Computed values

PBE0 run on Li2In2SiSe6 (space group Cc), cell and ions relaxed in r2SCAN+rVV10 finished: theoretical minimum direct band gap = 3.12 eV [observed: optical gap 2.54 eV (at an unstated temperature)]
r2SCAN run on Rh3Pd on a-Al2O3 (remark: a learned potential made the glass; this method failed a lab check: effective work function on HfO₂) finished: effective metal work function = 4.807 eV
AM05 run on Y6AlCr2N3 (space group C2/m) (remark: not the ground state; doubtful: it includes the strain energy of another functional's geometry) finished: E_form = -0.68 eV per atom
HSE06 run on Zn4RhCu (space group I4/mmm) finished: theoretical Eg = 0.00 eV
r2SCAN run on Mg3RhAu2In3 (space group P-62m) finished: reflectance at 450 nm = 56 %, reflectance at 550 nm = 54 %, reflectance at 633 nm = 70 %, reflectance at 650 nm = 71 %
PET-MAD-S 1.6 (machine-learned potential) run on Cd2Zn2SSe3 (space group Amm2) finished: B0 = 57 GPa
r²SCAN+rVV10 run on interface between RuAl(110) and HfC(001) finished: reversible work per unit area to separate the interface into two free surfaces = 2.98 J/m², W_adh (upper limit 2 × metal surface energy) = 2.98 J/m², contact angle θ = 84.0 deg, equilibrium interfacial distance d0 = 1.71 Å
r²SCAN+U shifted to the HSE06 gap run on Cs3WF7 (space group P4/mbm) finished: theoretical absorption onset energy minus bandgap = 3.79 eV, direct absorption onset at α = 10 μm⁻¹ = 6.43 eV, α_direct at λ = 589 nm = 0.00 per μm, limiting efficiency of a 0.5-micrometre-thick solar cell based on the direct absorption spectrum = 0.1 %
r²SCAN+rVV10 run on Cs2PdI6 (space group I4/mmm) finished: electron effective mass mn* (density of states) = 0.37 m₀, CB effective density of states at 300 K = 5.6e+18 cm^-3, energy separation to the next conduction band = 0.83 eV, hole effective mass = 1.2 m₀, m*_DOS,h = 3.2 m₀, valence band effective density of states Nv at 300 K = 1.4e+20 cm^-3
HSE06 run on Ca2Pd4Si3 (space group Cmce) finished: theoretical Eg = 0.00 eV
r²SCAN+DMFT at 600 K with a fixed double counting run on Ti3Ta3Mn6Ge5Si (space group Pm) finished: percentage of magnetic-ion-derived states at the poorer edge of the DMFT gap Eg, reported as 0 if Eg is zero or set by a wide band = 0.00 %
r2SCAN run on Ag3Cu3P2S8 (space group P1) (remark: signs depend on the cell's orientation) finished: piezoelectric polarisation per unit strain, e21 = -0.04 C/m2, piezoelectric polarisation per unit strain, e22 = 0.07 C/m2, piezoelectric polarisation per unit strain, e23 = -0.03 C/m2, piezoelectric polarisation per unit strain, e24 = -0.02 C/m2, piezoelectric polarisation per unit strain, e25 = -0.01 C/m2, piezoelectric polarisation per unit strain, e26 = -0.13 C/m2
r2SCAN run on MnPtZn2 (space group Pmmn) finished: net magnetic moment μ = 0.00 μB/atom
r²SCAN+U run on Li4FeW3O12 (space group P2) finished: energy above the ground-state hull = 55 meV per atom, ρ = 6.32 g/cc
r²SCAN+U run on LiPbUCl6 (space group P-31c) finished: average QTAIM atomic volume of Li = 3.8 Å³, average QTAIM atomic volume of Pb = 24.8 Å³, average QTAIM atomic volume of U = 21.8 Å³, average QTAIM atomic volume of Cl = 33.7 Å³
r²SCAN+rVV10 run on C14H18N2O4S (space group P-1) finished: energy above the ground-state hull = 224 meV per atom, E_coh = 4.69 eV per atom, ρ = 1.52 g/cc
PBEsol run on YNbN2 (space group Pnma), (100) surface, 8.4 Å film finished: E_surf = 2.80 J/m²
AM05 run on FePt5 (space group Cmmm) finished: net magnetic moment μ = 0.76 μB/atom
HSE06 run on wurtzite ZnO (space group P63mc), Al on Zn's site next to Li on Zn's site finished: net spin moment at charge 0 = 0 μ_B
r²SCAN+rVV10 with HSE06 band edges run on cubic ZrO2(111)/TiO2(100) [P4_2/mnm] interface finished: VBO (ZrO2 − TiO2) = -0.35 eV, CBO (ZrO2 − TiO2) = 1.27 eV
r2SCAN run on Ca2Pt4Ga3Ge (space group P-4m2) finished: electronic density of states N(EF) with SO coupling = 0.46 per eV per atom
r²SCAN+U+rVV10 shifted to the HSE06 gap run on CsCuNiCl6 (space group C2) finished: theoretical absorption onset energy minus bandgap = 0.14 eV, direct absorption onset at α = 10 μm⁻¹ = 1.27 eV, limiting efficiency of a 0.5-micrometre-thick solar cell based on the direct absorption spectrum = 27.1 %
r2SCAN run on Tutton salt Rb2Cu(SO4)2·6H2O finished: B/G ratio = 2.66, longitudinal wave velocity = 3.94 km s⁻¹, transverse elastic wave velocity vt = 1.97 km s⁻¹, average sound velocity = 2.21 km s⁻¹, ΘD = 297 K, glass limit of κ_lat = 0.89 W m⁻¹ K⁻¹
r2SCAN run on ErZnTl (space group P6_3/mmc), (20-23) slab, terminated by half a layer of Er over Zn finished: direction-averaged surface stress (tensile positive) = 0.8 N/m
r2SCAN run on Ca2ZnGa6 (space group C2/m) finished: ε2^inter(0.5 eV) = 69, ε2^inter(0.75 eV) = 68, ε2^inter(1 eV) = 53, ε2^inter(1.25 eV) = 38, ε2^inter(1.5 eV) = 34, ε2^inter(2 eV) = 27
HSE06 run on ZrSnO4 (space group C2/c), (010) surface, 10.6 Å film finished: theoretical Eg = 4.87 eV
r2SCAN run on MgFeCoP2 (space group I-4m2) finished: net magnetic moment μ = 0.00 μB/atom
r²SCAN+rVV10 run on orthorhombic NiSi(111) with an α-Al(111) overlayer finished: work per unit area to separate the interface into two free surfaces = 3.06 J/m², shortest nearest-neighbour distance across the interface = 2.26 Å, Φ(Al) − Φ(NiSi) = -0.386 eV
PET-OMAD-S (machine-learned potential) run on Pb3Sn3Se4Te2 (space group C2/m), [010], [001] shear strain component = +4.5% finished: elastic strain energy = 1.814 meV per atom, σ_shear = 0.451 GPa
optB88-vdW run on TiTe3 (space group P21/m), +3% uniaxial strain along [100], other dimensions held finished: electronic density of states near the Fermi level (within about 0.2 eV) = 0.368 states/eV per atom
WC run on Pt7Co (space group Fm-3m), in the unit cell of Ru7Co finished: net magnetic moment μ = 0.40 μB/atom
r2SCAN run on Ba8CuGa2 (space group C2/m) finished: Ga 4p orbital occupancy per atom = 3.5, normalized first moment of the occupied Ga 4p projected density of states about EF = -0.78 eV